First-principles data

Q: What does r²SCAN-L give for Mn₂SnGe in I4mm, no. 107 (ε_biax = +3% in the (001) plane)?
A: The average volume per atom is 15.7 A^3/atom.

When CsF (Fm-3m) is measured, the volume is 27.11 Å³/atom (diffraction).
Q: What does optB88-vdW give for rock-salt CsF in Fm-3m?
A: The average volume per atom is 26.9 A^3/atom.

In experiments on AlTaO4 (C2/m), the volume is 11.73 Å³/atom (diffraction).
Task: estimate the r²SCAN result for AlTaO4 in I41/a.
Answer: average volume per atom 9.6 A^3/atom

Task: estimate the r²SCAN result for V₅Rh₃ in P4̄m2, no. 115.
Answer: average volume per atom 13.4 A^3/atom

Q: What does r²SCANh give for AgZn₂BO₄ in I4̄2m, no. 121?
A: The average volume per atom is 10.3 A^3/atom.

In experiments on InN (P63mc), the volume is 15.39 Å³/atom (diffraction).
Q: What does B3LYP give for wurtzite InN in P6₃mc, no. 186?
A: The average volume per atom is 16.0 A^3/atom.

Task: estimate the GGA-PBEsol result for CdIn₂SiO₆ in R3, no. 146 (R3-type order, 38% pairs of dissimilar atoms).
Answer: average volume per atom 11.2 A^3/atom

Q: What does GGA-PBEsol give for Sr₂CuH₆ in P3̄m1, no. 164?
A: The average volume per atom is 10.7 A^3/atom.

Task: estimate the r²SCAN+SOC result for Ta₁₂RhAuSb₂ in Pmm2, no. 25 (ε_biax = +0.8% in the (001) plane).
Answer: average volume per atom 18.0 A^3/atom

Task: estimate the r²SCAN result for Y₁₁Co₄Zn₉ in Cmmm, no. 65.
Answer: average volume per atom 21.1 A^3/atom

Q: What does r²SCAN+U give for Ti₂Sn(PO₄)₃ in R3̄c, no. 167?
A: The average volume per atom is 13.3 A^3/atom.

Q: What does r²SCAN give for Ra₂YBiO₆ in Fm3̄m, no. 225?
A: The average volume per atom is 16.4 A^3/atom.

Q: What does r²SCAN give for Sr₂YMg in P4mm, no. 99?
A: The average volume per atom is 40.6 A^3/atom.

Experiment gives MoGe2 (Pnma) a volume of 15.65 Å³/atom (diffraction).
Task: estimate the r²SCAN result for α-MoGe₂.
Answer: average volume per atom 15.7 A^3/atom

Experiment gives ScAg (Pm-3m) a volume of 19.86 Å³/atom (diffraction).
Q: What does r²SCAN give for ScAg in Cmcm, no. 63?
A: The average volume per atom is 20.4 A^3/atom.

Q: What does MACE-MPA-0+D3(BJ) (machine-learned potential) give for In₃GaPAs₃ in P3m1, no. 156 (ε_biax = +0.75% in the (0001) plane)?
A: The average volume per atom is 26.9 A^3/atom.

Q: What does r²SCAN+rVV10 give for HgTaS₂ in R3̄m, no. 166?
A: The average volume per atom is 21.4 A^3/atom.

Q: What does r²SCAN give for Cd₂ScTaO₆ in P2₁/c, no. 14?
A: The average volume per atom is 12.0 A^3/atom.

Task: estimate the r²SCAN result for CaNbSi₂O₇ in C2, no. 5.
Answer: average volume per atom 12.1 A^3/atom

Q: What does r²SCAN+U+rVV10 give for MgV₆O₅F₁₉ in P1, no. 1?
A: The average volume per atom is 12.4 A^3/atom.

Q: What does r²SCAN give for V4W5Mo4 in C2/m?
A: The average volume per atom is 15.0 A^3/atom.

In the lab, unstrained AuAl2 (Fm-3m) shows a volume of 18.00 Å³/atom (diffraction).
Q: What does PET-OMat-S (machine-learned potential) give for purple plague (AuAl2) in Fm-3m (-1.5% biaxial strain in the (111) plane)?
A: The average volume per atom is 18.3 A^3/atom.

Q: What does GGA-PBEsol give for MgHfNbN₃ in Imm2, no. 44?
A: The average volume per atom is 10.6 A^3/atom.

Task: estimate the r²SCAN+U result for ScNpMoO₆ in P4₂nm, no. 102.
Answer: average volume per atom 12.8 A^3/atom

Task: estimate the r²SCAN+U result for ZnNiF4 in P-1.
Answer: average volume per atom 11.2 A^3/atom

Task: estimate the r²SCAN result for Sc₁₀C₅Sb₄HF in P3m1, no. 156.
Answer: average volume per atom 16.4 A^3/atom

Q: What does r²SCAN give for Sc4BC4 in P4/mmm?
A: The average volume per atom is 12.4 A^3/atom.

Task: estimate the r²SCAN+rVV10 result for Rb₂NdSmS₄ in P2/m, no. 10.
Answer: average volume per atom 28.6 A^3/atom

Task: estimate the GGA-PBEsol result for Ba2MnS4 in Fmmm (remark: not the ground state).
Answer: average volume per atom 23.2 A^3/atom

Measurements on V (Im-3m) find a volume of 13.73 Å³/atom (diffraction).
Task: estimate the r²SCAN+rVV10 result for V in Im-3m.
Answer: average volume per atom 13.2 A^3/atom

Task: estimate the r²SCAN+rVV10 result for Hg₃HfS₂Cl₆ in P2₁/c, no. 14.
Answer: average volume per atom 25.8 A^3/atom

Q: What does r²SCAN give for ZnInGeN₃ in P2₁, no. 4?
A: The average volume per atom is 12.7 A^3/atom.